## ScTlTe2 (space group R-3m)
r²SCAN, of the electrons alone, at long wavelengths results
double refraction: 0.116
refractive index: 3.320

## CoSc4C2O (space group P63/mmc)
GGA-PBEsol results
formation energy per atom: -1.07 eV atom⁻¹

## cation-ordered rock-salt lithium orthoniobate
GW (G0W0@r²SCAN) results
theoretical band gap: 6.41 eV

## RuYAsO (space group P4/nmm)
GGA-PBEsol results
magnetic moment per atom: 0.00 μB/atom

## ZnInAlO4 (space group R3m)
HSE results
theoretical smallest valence-to-conduction band separation at the same k-point: 3.66 eV

## bismuth telluroiodide (space group P3m1), temperature: 600, bands: hse06
Boltzmann transport with scattering in proportion to the density of states (r²SCAN's bands fitted to HSE06's, with spin-orbit coupling) results
Seebeck coefficient α (no doping, 600 K, 1/τ ∝ DOS): -262 μV K⁻¹

## CdGeN2 (space group I-42d), temperature: 300
GGA-PBEsol results
maximum directional κ_lat at T = 300 K from the phonon BTE with PBEsol force constants: 28.34 W m-1 K-1
smallest principal value of the PBEsol BTE lattice thermal conductivity tensor at 300 K: 25.58 W m-1 K-1
ratio of κ_ph in the most conductive direction to that in the least conductive (300 K, Boltzmann equation, PBEsol): 1.11
directionally averaged isotopically pure lattice thermal conductivity κ_lat at 300 K from the Boltzmann transport equation with the PBEsol functional: 28.71 W m-1 K-1
PBEsol-BTE average phonon linewidth normalized by frequency at 300 K: 0.7 %
phonon mean free path at 50% cumulative lattice thermal conductivity at 300 K (BTE, PBEsol): 338.8 nm

## CuWO2(AsO4) (space group Pnma)
r²SCAN results
theoretical density: 5.37 g/cm3
cohesive energy: 5.11 eV atom⁻¹

## Ac2Cu2O5 (space group Pbam)
r²SCAN results
theoretical density: 9.13 g/cm3
energy relative to competing phases: -15 meV/atom
cohesive energy: 5.60 eV atom⁻¹

## PbNaF3 (space group R3c), compare: mixture
GGA-PBE results
E_g (PBE): 4.30 eV

## t-zirconia, [110] axis strained uniaxially by +2%
GGA-PBEsol results
effective mass of electrons: 0.74 m₀

## huntite-type holmium aluminum borate
r²SCAN results
theoretical density: 4.46 g/cm3
energy relative to competing phases: -11 meV/atom

## Cu2AgRu (space group P3m1)
PET-OMAD-S (machine-learned potential) results
lowest zone-center optical phonon frequency (negative if imaginary): 62.72 cm⁻¹

## potassium hexafluoroprotactinate(V) (space group P-31c)
HSE results
theoretical smallest valence-to-conduction band separation at the same k-point: 6.91 eV

## Ag2Cs5F8 (space group Immm)
GGA-PBE results
volume: 28.7 Å³ per atom

## ScTlSe2 (space group P63/mmc)
HSE results
theoretical smallest valence-to-conduction band separation at the same k-point: 2.28 eV

## strontium bromide (space group Pnma)
the RPA on the volume (on PBEsol's orbitals) results
RPA equilibrium volume: 34.15 Å³ per atom
experimental value: volume 37.65 Å³/atom (diffraction)

## sodium hydroxide (space group P21/c)
r²SCAN+rVV10 results
formation energy per atom: -1.47 eV atom⁻¹
experimental value: NaOH (rhombic, Cmcm): formation enthalpy -425 kJ/mol (298 K)

## rock-salt barium telluride, external pressure of 1 GPa
GGA-PBEsol results
G_H: 18.74 GPa
VRH Young's modulus: 48.02 GPa
single-crystal elastic constant C11: 90.26 GPa
single-crystal elastic constant C12: 9.77 GPa
single-crystal elastic constant C44: 10.60 GPa

## Be5Ni3Mn4 (space group P-6m2)
r²SCAN results
theoretical density: 5.73 g/cm3
cohesive energy: 4.01 eV atom⁻¹
DOS at the Fermi level: 0.53 per eV per atom

## cubic rhenium trioxide (space group Pm-3m), external pressure of 20 GPa
revPBE results
volume: 12.6 Å³ per atom
experimental value: ReO3 (Pm-3m) at ambient pressure: volume 13.02 Å³/atom (diffraction)

## AuLi5K4 (space group I4/mmm)
r²SCAN results
formation energy per atom: -0.10 eV atom⁻¹

## RuNi4Li3O8 (space group R-3m)
r²SCAN results
theoretical density: 5.74 g/cm3
energy relative to competing phases: 60 meV/atom
cohesive energy: 4.70 eV atom⁻¹
DOS at the Fermi level: 0.12 per eV per atom

## Co2Sr3O5Br2 (space group Imm2)
r²SCAN+U+rVV10 results
formation energy per atom: -2.19 eV atom⁻¹

## half-Heusler LuPtSb (space group F-43m)
GGA-PBEsol results
isotropic aggregate V_P: 3.946 km s⁻¹
speed of sound (shear waves, polycrystal): 2.128 km s⁻¹
elastic Debye temperature θ_D: 250.9 K

## rock-salt lithium chloride
GGA-PBEsol results
isotropic aggregate V_P: 5.563 km s⁻¹
speed of sound (shear waves, polycrystal): 3.316 km s⁻¹
elastic Debye temperature θ_D: 431.8 K
experimental value: longitudinal speed of sound 5.26 km/s (298 K), transverse speed of sound 3.052 km/s (rock salt, 295 K, Hill average of single-crystal constants, ultrasonic pulse), Debye temperature 422 K (calorimetric, limit T to 0 K)

## AlCu2B2 (space group Cmmm)
GGA-PBE results
average DOS within approximately ±0.2 eV of the Fermi level: 0.297 states/eV per atom

## InAl3N4 (space group Cm)
GGA-PBE results
mixing enthalpy with respect to P63mc InN and P63mc AlN: 83.36 meV/atom

## Nb2KCsO6 (space group I4mm), spin-unpolarized
r²SCAN results
theoretical density: 4.47 g/cm3
cohesive energy: 5.81 eV atom⁻¹

## AlB2N2P (space group P3m1)
GGA-PBEsol results
lowest zone-center optical phonon frequency (negative if imaginary): 162.1 cm⁻¹

## half-Heusler lithium zinc nitride
diffusion Monte Carlo on cohesion (with LDA's fixed nodes, against r²SCAN) results
diffusion Monte Carlo correction to the cohesive energy: 0.00 eV atom⁻¹

## AlCuRhTi (space group P4mm)
MACE-MPA-0 (machine-learned potential) results
single-crystal elastic constant C44: 79.82 GPa
polycrystalline Poisson's ratio ν (Hill average): 0.366
isotropic aggregate V_P: 5.463 km s⁻¹
speed of sound (shear waves, polycrystal): 2.513 km s⁻¹
elastic Debye temperature θ_D: 349.4 K